* Ni2FeOF5 (space group Pca2_1): r2SCAN+U density 4.81 g/cm³, E_compound − E_competing phases 7 meV per atom
* Gd5Sn3 (space group P6_3/mcm): r2SCAN density 7.98 g/cm³, E_compound − E_competing phases 20 meV per atom, cohesive energy of the solid 4.56 eV per atom, DOS at the Fermi level 0.29 per eV per atom
* Cu3Si4P7 (space group Imm2): r2SCAN density 3.49 g/cm³, E_compound − E_competing phases 34 meV per atom, cohesive energy of the solid 4.09 eV per atom, DOS at the Fermi level 0.38 per eV per atom
* Sr2YSbO6 (space group P21/c): r2SCAN density 5.69 g/cm³, E_compound − E_competing phases -72 meV per atom, cohesive energy of the solid 5.67 eV per atom
* CsGdPt6Be2 (space group P6/mmm): r2SCAN density 11.16 g/cm³, cohesive energy of the solid 5.33 eV per atom, DOS at the Fermi level 0.30 per eV per atom
* Mg2Ni3O5 (space group C2/m): r2SCAN density 5.52 g/cm³, cohesive energy of the solid 5.04 eV per atom
* Li2ZrS3 (space group C2/m): r2SCAN density 3.07 g/cm³, E_compound − E_competing phases 24 meV per atom, cohesive energy of the solid 4.66 eV per atom
* Sr4Bi3 (space group I-43d): r2SCAN+rVV10 density 6.29 g/cm³, E_compound − E_competing phases 22 meV per atom, cohesive energy of the solid 3.30 eV per atom, DOS at the Fermi level 0.81 per eV per atom
* Li2Ba2YN3 (space group P3m1): rev-vdW-DF2 density 4.81 g/cm³, E_compound − E_competing phases 95 meV per atom, DOS at the Fermi level 0.17 per eV per atom
* Mo6SbS8 (space group R-3): r2SCAN density 5.71 g/cm³, E_compound − E_competing phases 88 meV per atom, cohesive energy of the solid 4.70 eV per atom, DOS at the Fermi level 0.46 per eV per atom
* Ba2YMoO6 (space group Immm): r2SCAN+U density 6.20 g/cm³, E_compound − E_competing phases -29 meV per atom
* sulvanite-type copper tantalum telluride: r2SCAN+rVV10 density 7.12 g/cm³, E_compound − E_competing phases -70 meV per atom, cohesive energy of the solid 4.14 eV per atom
* Li3InF6 (space group R3): PBE density 3.69 g/cm³, E_compound − E_competing phases 12 meV per atom, cohesive energy of the solid 4.17 eV per atom
* NaAu2P3 (space group C2/c): r2SCAN+rVV10 density 7.27 g/cm³, E_compound − E_competing phases -29 meV per atom, cohesive energy of the solid 3.55 eV per atom
* LaFeSiO5 (space group C2/c): r2SCAN density 5.18 g/cm³, E_compound − E_competing phases 31 meV per atom, cohesive energy of the solid 6.33 eV per atom
* NaTaCl6 (sodium tantalum chloride) (space group P312): r2SCAN density 3.22 g/cm³, E_compound − E_competing phases 17 meV per atom, cohesive energy of the solid 3.82 eV per atom
* BaMg2Ge2 (space group I4/mmm): r2SCAN density 4.45 g/cm³, E_compound − E_competing phases -13 meV per atom, cohesive energy of the solid 3.20 eV per atom, DOS at the Fermi level 0.17 per eV per atom
* Ti3Mo3Si2B (space group P-62m): r2SCAN density 6.51 g/cm³, cohesive energy of the solid 5.76 eV per atom, DOS at the Fermi level 0.61 per eV per atom
* Pd5SnP (space group P4/mmm): r2SCAN density 10.37 g/cm³, E_compound − E_competing phases -35 meV per atom, cohesive energy of the solid 4.43 eV per atom, DOS at the Fermi level 0.44 per eV per atom
* Cs2SeI4 (space group I4/mmm): LDA density 4.56 g/cm³, DOS at the Fermi level 0.12 per eV per atom
* Cu2NiSnSe4 (CNTSe) (space group C2): r2SCAN+rVV10 density 5.88 g/cm³, E_compound − E_competing phases 34 meV per atom, cohesive energy of the solid 3.75 eV per atom, DOS at the Fermi level 0.11 per eV per atom
* SrBi2O6 (space group P-31m): r2SCAN+rVV10 density 7.03 g/cm³, E_compound − E_competing phases 33 meV per atom, cohesive energy of the solid 4.23 eV per atom
* NbSe2Br2 (space group P-1): r2SCAN+D4 density 5.14 g/cm³, E_compound − E_competing phases -15 meV per atom
* PdAu (space group Pm-3m): r2SCAN density 15.48 g/cm³, E_compound − E_competing phases -11 meV per atom, cohesive energy of the solid 3.85 eV per atom, DOS at the Fermi level 0.62 per eV per atom
* LiMnCrO4 (space group Pmc2_1): r2SCAN+U density 4.46 g/cm³, E_compound − E_competing phases 65 meV per atom
* CsFeGeO4 (space group Cm): PBE density 3.84 g/cm³, cohesive energy of the solid 4.68 eV per atom
* KPdBr4F (space group P4/mcc): r2SCAN+rVV10 density 4.24 g/cm³, cohesive energy of the solid 2.65 eV per atom, DOS at the Fermi level 0.69 per eV per atom
* NaAuF4 (sodium tetrafluoroaurate) (space group P4/mbm): r2SCAN density 5.87 g/cm³, cohesive energy of the solid 3.23 eV per atom [experiment: NaAuF4 (KBrF4 type, I4/mcm): density = 5.88 g/cm³ (powder, X-ray density)]
* beta-mercuric chromate: r2SCAN+rVV10 density 6.02 g/cm³, E_compound − E_competing phases 11 meV per atom, cohesive energy of the solid 3.99 eV per atom [experiment: HgCrO4 (monoclinic): density = 6.06 g/cm³ (298 K)]
* TlFe(SO4)2 (space group C2/m): r2SCAN density 4.31 g/cm³, cohesive energy of the solid 4.44 eV per atom
* BiAsTeSe2 (space group R3m): rev-vdW-DF2 density 6.84 g/cm³, E_compound − E_competing phases 4 meV per atom
* LaPt2B2C (lanthanum platinum borocarbide) (space group I4/mmm): r2SCAN density 11.52 g/cm³, mean nearest-neighbour distance 1.962 Å, cell length a 3.882 Å, unit-cell edge length c 10.76 Å, mean Pt-site bond distance (CN = 4) 2.285 Å [experiment: a = 3.868 Å]